Computed values

Q: What does r²SCAN give for InPt₂Y (space group P6₃/mmc)?
A: The Vzz(Y) is -3.95 ×10²¹ V/m², the quadrupole asymmetry parameter for yttrium is 0.00, the Vzz(In) is 14.9 ×10²¹ V/m², the quadrupole asymmetry parameter for indium is 0.00, the In quadrupolar coupling magnitude is 278 MHz and the highest-frequency In NQR line is 46.4 MHz.

Task: estimate the r²SCAN result for Zr₃PbBa₄O₁₂ (space group Im3̄m).
Answer: Vzz(Ba) 1.59 ×10²¹ V/m², quadrupole asymmetry parameter for barium 0.00, Ba quadrupolar coupling magnitude 9.09 MHz, highest-frequency Ba NQR line 4.54 MHz, Vzz(Pb) 0.00 ×10²¹ V/m² and Vzz(Zr) 0.92 ×10²¹ V/m²

Task: estimate the r2SCAN+U result for KU(PO4)2 (space group R-3).
Answer: Vzz(K) 2.62 ×10²¹ V/m², quadrupole asymmetry parameter for potassium 0.00, K quadrupolar coupling magnitude 3.82 MHz, highest-frequency K NQR line 1.91 MHz, Vzz(P) -5.41 ×10²¹ V/m² and quadrupole asymmetry parameter for phosphorus 0.00

Q: What does r²SCAN give for TiVGa2 (space group P4/mmm)?
A: The Vzz(Ti) is 2.69 ×10²¹ V/m², the quadrupole asymmetry parameter for titanium is 0.00, the Ti quadrupolar coupling magnitude is 16.1 MHz, the highest-frequency Ti NQR line is 3.44 MHz, the Vzz(V) is 1.74 ×10²¹ V/m² and the quadrupole asymmetry parameter for vanadium is 0.00.

Q: What does r²SCAN give for OsTl₂Na₂O₆ (space group C2/m)?
A: The Vzz(Na) is -0.58 ×10²¹ V/m², the quadrupole asymmetry parameter for sodium is 0.96, the Na quadrupolar coupling magnitude is 1.45 MHz, the highest-frequency Na NQR line is 0.829 MHz, the Vzz(Tl) is -12.0 ×10²¹ V/m² and the quadrupole asymmetry parameter for thallium is 0.18.

Task: estimate the r2SCAN+rVV10 result for C₁₀H₈N₂Se (space group P1̄).
Answer: Vzz(Se) -53.4 ×10²¹ V/m² and quadrupole asymmetry parameter for selenium 0.62

Q: What does r²SCAN give for AlLaO₃ (space group Imma)?
A: The Vzz(La) is -2.76 ×10²¹ V/m², the quadrupole asymmetry parameter for lanthanum is 0.69, the La quadrupolar coupling magnitude is 13.8 MHz, the highest-frequency La NQR line is 2.80 MHz, the Vzz(Al) is 0.039 ×10²¹ V/m² and the quadrupole asymmetry parameter for aluminum is 0.85.
As measured, AlLaO3 (R-3c) has a quadrupole coupling of 7.1 MHz (for La, give or take 0.4, for ¹³⁹La, by nuclear magnetic resonance, on a powder).

Task: estimate the r²SCAN result for Al₂CuIr₂FeTi₂ (space group P4̄m2).
Answer: Vzz(Ti) -0.93 ×10²¹ V/m², quadrupole asymmetry parameter for titanium 0.96, Ti quadrupolar coupling magnitude 5.57 MHz, highest-frequency Ti NQR line 1.07 MHz, Vzz(Fe) -0.68 ×10²¹ V/m² and quadrupole asymmetry parameter for iron 0.00

Q: What does r²SCAN give for PaK₂TeO₆ (space group P4mm)?
A: The Vzz(K) is -0.77 ×10²¹ V/m², the quadrupole asymmetry parameter for potassium is 0.67, the K quadrupolar coupling magnitude is 1.13 MHz, the highest-frequency K NQR line is 0.604 MHz, the Vzz(Te) is -4.14 ×10²¹ V/m² and the quadrupole asymmetry parameter for tellurium is 0.00.

Task: estimate the r2SCAN+U result for LuCrO2 (space group P2/c).
Answer: Vzz(Lu) 20.9 ×10²¹ V/m², quadrupole asymmetry parameter for lutetium 0.00, Lu quadrupolar coupling magnitude 1765 MHz, highest-frequency Lu NQR line 378 MHz, Vzz(Cr) -10.8 ×10²¹ V/m² and quadrupole asymmetry parameter for chromium 0.02

Q: What does r2SCAN+rVV10 give for Cs2ZnCl4 (space group Pnma)?
A: The Vzz(Zn) is 0.78 ×10²¹ V/m², the quadrupole asymmetry parameter for zinc is 0.11, the Zn quadrupolar coupling magnitude is 2.30 MHz and the highest-frequency Zn NQR line is 0.688 MHz.

Q: What does r²SCAN give for Pt₃RhMg₂Si₄ (space group P4̄m2)?
A: The Vzz(Mg) is 0.51 ×10²¹ V/m², the quadrupole asymmetry parameter for magnesium is 0.09, the Mg quadrupolar coupling magnitude is 2.45 MHz, the highest-frequency Mg NQR line is 0.735 MHz and the quadrupole asymmetry parameter for rhodium is 0.00.

Q: What does r2SCAN+rVV10 give for TiAgNaCl₆ (space group P312)?
A: The Vzz(Ti) is -0.28 ×10²¹ V/m², the quadrupole asymmetry parameter for titanium is 0.00, the Ti quadrupolar coupling magnitude is 1.68 MHz, the highest-frequency Ti NQR line is 0.360 MHz, the Vzz(Cl) is 7.97 ×10²¹ V/m² and the quadrupole asymmetry parameter for chlorine is 0.78.

Task: estimate the r2SCAN+U+rVV10 result for K2MoOCl5 (space group Pnma).
Answer: Vzz(K) 0.77 ×10²¹ V/m², quadrupole asymmetry parameter for potassium 0.48, K quadrupolar coupling magnitude 1.12 MHz, highest-frequency K NQR line 0.580 MHz, Vzz(Mo) -1.15 ×10²¹ V/m² and quadrupole asymmetry parameter for molybdenum 0.83

Task: estimate the r²SCAN result for cubic K₂SiH₆.
Answer: Vzz(K) 0.00 ×10²¹ V/m², Vzz(Si) 0.00 ×10²¹ V/m², Vzz(H) 0.81 ×10²¹ V/m², quadrupole asymmetry parameter for hydrogen 0.00, H quadrupolar coupling magnitude 0.056 MHz and highest-frequency H NQR line 0.042 MHz

Q: What does r²SCAN give for Ru₃Mo (space group Pmm2)?
A: The Vzz(Mo) is 2.71 ×10²¹ V/m², the quadrupole asymmetry parameter for molybdenum is 0.72, the Mo quadrupolar coupling magnitude is 1.44 MHz and the highest-frequency Mo NQR line is 0.400 MHz.